PBE run on SiC [#8] finished: calculated density = 2.99 g/cc, signed distance to the hull of all other phases (positive above) = 295 meV atom⁻¹, atomisation energy per atom = 6.12 eV atom⁻¹ [measured: SiC (4H, P63mc): density = 3.2 g/cm³; SiC (phase not stated): cohesive energy = 283 kcal/mol (heat of vaporization)]
r²SCAN+D3(BJ) run on HgZnSe2 [#156] finished: harmonic mean of the directional hole effective masses = 0.123 m₀
CHGNet 0.3.0 (machine-learned potential) run on rock-salt BaS [Fm-3m] finished: mean atomic volume = 33.3 Å3/atom [measured: volume = 32.58 Å³/atom (diffraction)]
PET-MAD-S 1.6 (machine-learned potential) run on InPS4 [#82] finished: formation energy per atom = -0.53 eV atom⁻¹
SevenNet-l3i5 (machine-learned potential) run on InLi7O4 [C2/m] finished: softest optical mode frequency at q = 0 (negative if unstable) = -100.8 1/cm
r²SCAN, of the electrons alone, at long wavelengths run on BaMgH2F2 [#36] finished: optical anisotropy Δn = 0.085, refractive index n = 1.740
r2SCAN run on SrGa4 [I4/mmm] finished: calculated density = 5.82 g/cc, signed distance to the hull of all other phases (positive above) = -52 meV atom⁻¹, atomisation energy per atom = 3.11 eV atom⁻¹, density of states at the Fermi energy = 0.18 per eV per atom
r2SCAN run on CaPtH3 [#221] finished: total magnetic moment per atom = 0.00 Bohr magnetons per atom